DFT results

We ran r2SCAN on MnZr4S8 (F-43m) (remark: metallic, and in good metals electrons carry most of the heat) and found that its B/G ratio is 2.62, its longitudinal wave velocity is 4.85 km/s, its transverse wave speed c_T is 2.44 km/s, its average elastic wave velocity v_m is 2.74 km/s, its Debye temperature is 288 K and its minimum lattice thermal conductivity is 0.68 W m⁻¹ K⁻¹. When holes in NdSeF (P4/nmm) is calculated with r2SCAN + SOC, the Seebeck coefficient at 900 K and a carrier concentration of 1e+18 cm⁻³ is 616 μV K⁻¹, the Seebeck coefficient at 900 K and a carrier concentration of 1e+19 cm⁻³ is 422 μV K⁻¹, the Seebeck coefficient at 900 K and a carrier concentration of 1e+20 cm⁻³ is 233 μV K⁻¹ and the Seebeck coefficient at 900 K and a carrier concentration of 1e+21 cm⁻³ is 102 μV K⁻¹. When GaTe (gallium(II) telluride) (R3m, no. 160) is calculated with HSE06, the computed minimum direct energy gap is 1.46 eV. Measurements on GaTe (P63/mmc) find a smallest direct gap of 1.45 eV (film, optical transmission). We ran r2SCAN on Pt 4f core electrons in B20 PtAl (reference: platinum, in space group 225) and found that its binding energy relative to the Fermi level is 72.21 eV, its XPS chemical shift is 1.14 eV, its initial-state contribution to the core-level shift is 0.29 eV and its screening contribution to ΔE_B is 0.85 eV. When La6AsS5 (C2/m, no. 12) is calculated with r2SCAN+rVV10, the ρλ product along the least favorable axis is 15.7 ×10⁻¹⁶ Ω m². When MgCrO(PO4) (C2/c, no. 15) is calculated with r2SCAN+U, the conduction-band effective mass 2° off the bc-plane normal is 1.7 mₑ, the m_e*[010] is 3.4 mₑ and the electron effective mass at 2° from the c axis is 13 mₑ. When Na5Nd4Si4O16F (I-4, no. 82) is calculated with r2SCAN, the EFG V_zz (Si) is 1.00 ×10²¹ V/m², the EFG asymmetry parameter η at the Si site is 0.27, the EFG V_zz (F) is -3.09 ×10²¹ V/m² and the EFG asymmetry parameter η at the F site is 0.00. When Vac_Te in ordered AgTe0.5S1.5 (Cc, no. 9) is calculated with r2SCAN with HSE06 band edges (remark: further charges may be stable), the zero-phonon line for hole capture in charge state -2 is 1.38 eV, the reorganization energy for hole capture by the q = -2 defect is 0.20 eV, the vertical emission energy for radiative hole capture by the -2 state is 1.17 eV and the FWHM at 300 K of the luminescence from hole capture by a centre of charge -2 is 0.25 eV. When Fe3Si (triiron silicide) (Pm-3n, no. 223) is calculated with r2SCAN, the CIELAB lightness is 82, the a* is -1, the CIELAB b* is -3 and the C* is 3. We ran r2SCAN+rVV10 on NaHoSe2 (0001) (R-3m, no. 166) (top layer a half-occupied layer of Na, then Se, from the bulk band edges) (remark: 4f levels left out) and found that its surface EA is 1.07 eV. When MgCoNi3O8 (R-3m, no. 166) is calculated with HISS, the atomic volume is 9.9 Å³ per atom. When HfSc3Ta4Ga4 (I4mm, no. 107) is calculated with PET-OMat-S (machine-learned potential), the formation enthalpy is -0.36 eV atom⁻¹. We ran HSE06 on TiTa6C3S6 (C2/m, no. 12) and found that its computed band gap is 0.00 eV. We ran r2SCAN+rVV10 on Bi6MnSe10 (R-3m) and found that its number of electrons in occupied 6s states per Bi atom is 2.0, its bismuth 6s band centre (filled states only, valence band top at zero) is -10.53 eV, its number of electrons in occupied 6p states per Bi atom is 2.3, its number of electrons in occupied 3d states per Mn atom is 5.3, its manganese 3d band centre (filled states only, valence band top at zero) is -3.14 eV and its number of electrons in occupied 4p states per Se atom is 4.6. We ran r2SCAN on SrLaPt2Ge4 (Amm2, no. 38) and found that its interband part of Im ε(ω) at a photon energy of 3 eV is 11 and its interband part of Im ε(ω) at a photon energy of 5 eV is 7.4. When Cu3(PO4)2·H2O (C2/c, no. 15) is calculated with HSE06, the maximum absolute site-projected moment within Cu spheres is 0.80 Bohr magnetons. We ran r2SCAN+U on a learned potential's paths on oxygen vacancy hopping in Fe4O5 (Cmcm, no. 63) (ion charge: -2, path: the easiest) and found that its E_mig is 0.27 eV. We ran r2SCAN on YFe4Ge2 (P42/mnm) and found that its pressure shift rate of the highest-frequency vibrational mode is 5.3 cm-1/GPa, its γ_i of the highest-frequency mode is 2.10, its min. Grüneisen γ (modes ≥ 50 cm-1) is 0.76 and its volumetric elastic modulus is 120 GPa. When NiCu4Zn5 (P4/mmm) is calculated with r2SCAN, the unscreened Drude plasma frequency ħω_p is 8.17 eV, the smallest principal value of unscreened ħω_p is 7.76 eV, the lowest-energy plasmon is 13.52 eV, the −Re(ε)/Im(ε) at a wavelength of 633 nm is 2.5, the solar absorptance of an opaque sample is 21 % and the light transmittance τ_v of a 10 nm layer is 51 %. When C3H11ClNOP (P-1, no. 2) is calculated with HSE06, the computed band gap is 6.59 eV. We ran r2SCAN on RbSbO2 (C2/c, no. 15) and found that its m_h* (6° from c) is 1.1 mₑ, its hole eff. mass (b direction) is 11 mₑ and its effective hole mass along a direction tilted 6° from the normal to the b–c plane is 17 mₑ. We ran HSE06 on MgTiZn2 (Fm-3m, no. 225) and found that its lowest zone-center optical phonon frequency (negative if imaginary) is 141.4 1/cm. When Zr2RuZn (P4/mmm, no. 123) is calculated with LDA, the formation enthalpy is -0.45 eV atom⁻¹. When TaRu3Ge2 (P4/mmm, no. 123) is calculated with vdW-DF3-opt1, the N(E) within ~0.2 eV of E_F is 0.584 states/eV per atom. We ran r2SCAN on Ta2NbRu (P4/mmm, no. 123) and found that its unscreened Drude plasma frequency ħω_p is 5.50 eV, its smallest principal value of unscreened ħω_p is 4.52 eV, its lowest-energy plasmon is 22.29 eV, its −Re(ε)/Im(ε) at a wavelength of 633 nm is 0.08, its solar absorptance of an opaque sample is 37 % and its light transmittance τ_v of a 10 nm layer is 19 %. When interstitial H in Na4MgTeO6 (C2) is calculated with r2SCAN with HSE06 band edges, the zero-phonon line for hole capture in charge state 0 is 3.59 eV, the reorganization energy for hole capture by the q = 0 defect is 1.48 eV, the vertical emission energy for radiative hole capture by the 0 state is 2.11 eV and the FWHM at 300 K of the luminescence from hole capture by a centre of charge 0 is 0.78 eV. We ran r2SCAN shifted to the HSE06 gap on Na2SrMg(PO4)2 (C2/c, no. 15) and found that its direct absorption edge (α = 1 μm⁻¹) is 7.77 eV, its computed E_onset − E_g is 0.64 eV, its direct absorption edge (α = 10 μm⁻¹) is 8.84 eV, its absorption coefficient at 589 nm from direct transitions is 0.00 per μm and its ideal solar cell efficiency for a 0.5 μm thick absorber with direct absorption only is 0.0 %. When ordered Ga0.875Al0.125P (F-43m, no. 216) is calculated with r2SCAN, the wavenumber of the most intense Raman band is 357 1/cm, the percent area of the most intense Raman band is 64, the differential Raman cross section per unit volume of the strongest line is 440 ×10⁻⁹ per cm per sr, the total Raman scattering efficiency is 690 ×10⁻⁹ per cm per sr and the average ion-clamped dielectric constant is 9.11. When zinc blende boron arsenide (210) is calculated with r2SCAN (remark: may be polar), the surface energy γ is 1.83 J m-2. We ran r2SCAN on CaWO4 (I41/a) (+3% uniaxial strain along [001]) and found that its total energy per atom referenced to zero strain is 3.560 meV/atom and its applied uniaxial stress (σ > 0 for tension) is 3.116 GPa. We ran PBEsol on Ag5Pt (Pmmm) and found that its lowest zone-center optical phonon frequency (negative if imaginary) is 49.05 1/cm. When the Ba2ZnBi2(110) (Ibam)/PdSe(110) (P42/mbc) interface is calculated with r2SCAN+rVV10, the work of separation W_sep is 1.33 J m-2, the minimum atom–atom distance between film and substrate is 2.45 angstrom and the interface dipole potential step ΔV is -2.68 eV.